Computed values

PBEsol run on B2 rhodium aluminide finished: stiffness matrix element C44 = 120.3 GPa, Voigt-Reuss-Hill Poisson ratio ν_VRH = 0.297, aggregate compressional wave velocity VP = 6.497 km/s, transverse sound velocity vt of the polycrystalline aggregate = 3.491 km/s, θD from the mean sound velocity = 491.8 K
PBEsol run on Heusler TiFe₂Sn [Fm3̄m] finished: stiffness matrix element C44 = 117.6 GPa, Voigt-Reuss-Hill Poisson ratio ν_VRH = 0.263, aggregate compressional wave velocity VP = 6.445 km/s, transverse sound velocity vt of the polycrystalline aggregate = 3.658 km/s, θD from the mean sound velocity = 512.0 K
PBEsol run on Li₂AuSn [F4̄3m] finished: stiffness matrix element C44 = 53.36 GPa, Voigt-Reuss-Hill Poisson ratio ν_VRH = 0.311
PET-OMAD-S (machine-learned potential) run on ordered W₀.₅Mo₀.₅ [P4/nmm] finished: stiffness matrix element C44 = 99.19 GPa, Voigt-Reuss-Hill Poisson ratio ν_VRH = 0.329, aggregate compressional wave velocity VP = 5.304 km/s, transverse sound velocity vt of the polycrystalline aggregate = 2.675 km/s, θD from the mean sound velocity = 358.0 K
PBEsol run on fluorite-type PtAl2 [Fm-3m] finished: stiffness matrix element C44 = 46.93 GPa, Voigt-Reuss-Hill Poisson ratio ν_VRH = 0.365, aggregate compressional wave velocity VP = 4.918 km/s, transverse sound velocity vt of the polycrystalline aggregate = 2.270 km/s, θD from the mean sound velocity = 295.8 K
PBEsol run on K (potassium) [Im3̄m], at 4 gigapascals finished: stiffness matrix element C44 = 5.68 GPa, Voigt-Reuss-Hill Poisson ratio ν_VRH = 0.414 [experimental value: K (bcc, Im-3m) at ambient pressure: C44 = 1.88 GPa (single crystal, 295 K, adiabatic), Poisson's ratio = 0.35 (polycrystal, derived from measured elastic moduli)]
PET-OMat-S (machine-learned potential) run on HfNb₂CN₂ [P3̄m1] finished: stiffness matrix element C44 = 152.3 GPa, Voigt-Reuss-Hill Poisson ratio ν_VRH = 0.272, aggregate compressional wave velocity VP = 6.402 km/s, transverse sound velocity vt of the polycrystalline aggregate = 3.581 km/s, θD from the mean sound velocity = 526.0 K
PBEsol run on AlB₃N₄ [P4̄3m] finished: stiffness matrix element C44 = 295.9 GPa, Voigt-Reuss-Hill Poisson ratio ν_VRH = 0.193, Vickers hardness predicted by an empirical model = 36.84 GPa, aggregate compressional wave velocity VP = 13.65 km/s, transverse sound velocity vt of the polycrystalline aggregate = 8.419 km/s, θD from the mean sound velocity = 1448 K
PBEsol run on L12 scandium trialuminide [Pm3̄m], at 20 gigapascals finished: stiffness matrix element C44 = 128.8 GPa, Voigt-Reuss-Hill Poisson ratio ν_VRH = 0.215, aggregate compressional wave velocity VP = 9.407 km/s, transverse sound velocity vt of the polycrystalline aggregate = 5.667 km/s, θD from the mean sound velocity = 766.6 K [experimental value: ScAl3 (Pm-3m) at ambient pressure: Poisson's ratio = 0.201]
PBEsol run on rock-salt NaBr [Fm-3m], at 2 GPa finished: stiffness matrix element C44 = 9.80 GPa, Voigt-Reuss-Hill Poisson ratio ν_VRH = 0.292, aggregate compressional wave velocity VP = 3.807 km/s, transverse sound velocity vt of the polycrystalline aggregate = 2.062 km/s, θD from the mean sound velocity = 237.5 K [experimental value: NaBr (Fm-3m) at ambient pressure: longitudinal speed of sound = 3.28 km/s (at 298 K), transverse speed of sound = 1.89 km/s (at 298 K); NaBr (NaCl type, Fm-3m) at ambient pressure: C44 = 9.9 GPa (single crystal, 298 K); NaBr (cubic, Fm-3m) at ambient pressure: Debye temperature = 225 K (single crystal); NaBr (rock salt, Fm-3m) at ambient pressure: Poisson's ratio = 0.264 (295 K, Hill average of single-crystal elastic constants, ultrasonic pulse)]
PBEsol run on Rb2PtSi2 [P-3m1] finished: stiffness matrix element C44 = 0.52 GPa, Voigt-Reuss-Hill Poisson ratio ν_VRH = 0.332
SevenNet-l3i5 (machine-learned potential) run on ZrVB₂ [P4/mmm] finished: stiffness matrix element C44 = 53.72 GPa, Voigt-Reuss-Hill Poisson ratio ν_VRH = 0.233, aggregate compressional wave velocity VP = 7.468 km/s, transverse sound velocity vt of the polycrystalline aggregate = 4.406 km/s, θD from the mean sound velocity = 623.6 K
PET-OMAD-S (machine-learned potential) run on LuBS₃ [R3̄c] finished: stiffness matrix element C44 = 25.49 GPa, Voigt-Reuss-Hill Poisson ratio ν_VRH = 0.340, aggregate compressional wave velocity VP = 4.526 km/s, transverse sound velocity vt of the polycrystalline aggregate = 2.229 km/s, θD from the mean sound velocity = 271.9 K
PET-OMAD-S (machine-learned potential) run on KYS₂ [R3̄m] finished: stiffness matrix element C44 = 27.22 GPa, Voigt-Reuss-Hill Poisson ratio ν_VRH = 0.231, aggregate compressional wave velocity VP = 5.092 km/s, transverse sound velocity vt of the polycrystalline aggregate = 3.012 km/s, θD from the mean sound velocity = 339.7 K
PBEsol run on sylvite (potassium chloride), at 8 gigapascals finished: stiffness matrix element C44 = 1.66 GPa, Voigt-Reuss-Hill Poisson ratio ν_VRH = 0.383 [experimental value: KCl (Fm-3m) at ambient pressure: C44 = 6.25 GPa (single crystal, 293 K, ultrasonic), Poisson's ratio = 0.259 (298.15 K)]
LDA run on CsCl-type LaTl [Pm3̄m] finished: stiffness matrix element C44 = 30.12 GPa, Voigt-Reuss-Hill Poisson ratio ν_VRH = 0.385
PET-OMAD-S (machine-learned potential) run on Al₃PAs₂ [P3m1] finished: stiffness matrix element C44 = 32.31 GPa, Voigt-Reuss-Hill Poisson ratio ν_VRH = 0.280, Vickers hardness predicted by an empirical model = 5.610 GPa, aggregate compressional wave velocity VP = 6.084 km/s, transverse sound velocity vt of the polycrystalline aggregate = 3.362 km/s, θD from the mean sound velocity = 397.8 K
PBEsol run on MgPdBi [F4̄3m] finished: stiffness matrix element C44 = 28.58 GPa, Voigt-Reuss-Hill Poisson ratio ν_VRH = 0.344, aggregate compressional wave velocity VP = 3.718 km/s, transverse sound velocity vt of the polycrystalline aggregate = 1.812 km/s, θD from the mean sound velocity = 215.8 K
PET-OMAD-S (machine-learned potential) run on SrCd₂As₂ [P3̄m1] finished: stiffness matrix element C44 = 25.18 GPa, Voigt-Reuss-Hill Poisson ratio ν_VRH = 0.267, aggregate compressional wave velocity VP = 3.821 km/s, transverse sound velocity vt of the polycrystalline aggregate = 2.155 km/s, θD from the mean sound velocity = 244.0 K
PBE run on InGaAlSb₃ [P3m1] (remark: doubtful) finished: stiffness matrix element C44 = 21.82 GPa, Voigt-Reuss-Hill Poisson ratio ν_VRH = 0.278, Vickers hardness predicted by an empirical model = 3.361 GPa, aggregate compressional wave velocity VP = 3.824 km/s, transverse sound velocity vt of the polycrystalline aggregate = 2.119 km/s, θD from the mean sound velocity = 220.9 K
PBEsol run on B2 YCu finished: stiffness matrix element C44 = 40.39 GPa, Voigt-Reuss-Hill Poisson ratio ν_VRH = 0.290, aggregate compressional wave velocity VP = 4.505 km/s, transverse sound velocity vt of the polycrystalline aggregate = 2.449 km/s, θD from the mean sound velocity = 299.3 K [experimental value: C44 = 31.9 GPa, Poisson's ratio = 0.3 (from measured elastic constants); YCu (Pnma): Debye temperature = 260 K (calorimetric, calorimetry 2-80 K)]
PET-MAD-S 1.6 (machine-learned potential) run on W₄Al₂CN [P3̄m1] finished: stiffness matrix element C44 = 126.8 GPa, Voigt-Reuss-Hill Poisson ratio ν_VRH = 0.294, aggregate compressional wave velocity VP = 5.295 km/s, transverse sound velocity vt of the polycrystalline aggregate = 2.858 km/s, θD from the mean sound velocity = 405.9 K
PET-OMAD-S (machine-learned potential) run on ordered Sc₀.₅In₀.₅N [I4̄2d] finished: stiffness matrix element C44 = 61.77 GPa, Voigt-Reuss-Hill Poisson ratio ν_VRH = 0.358, aggregate compressional wave velocity VP = 6.058 km/s, transverse sound velocity vt of the polycrystalline aggregate = 2.850 km/s, θD from the mean sound velocity = 388.7 K
PBEsol run on ZrSiSe (zirconium silicon selenide) [P4/nmm] finished: stiffness matrix element C44 = 89.31 GPa, Voigt-Reuss-Hill Poisson ratio ν_VRH = 0.221, aggregate compressional wave velocity VP = 6.077 km/s, transverse sound velocity vt of the polycrystalline aggregate = 3.636 km/s, θD from the mean sound velocity = 457.0 K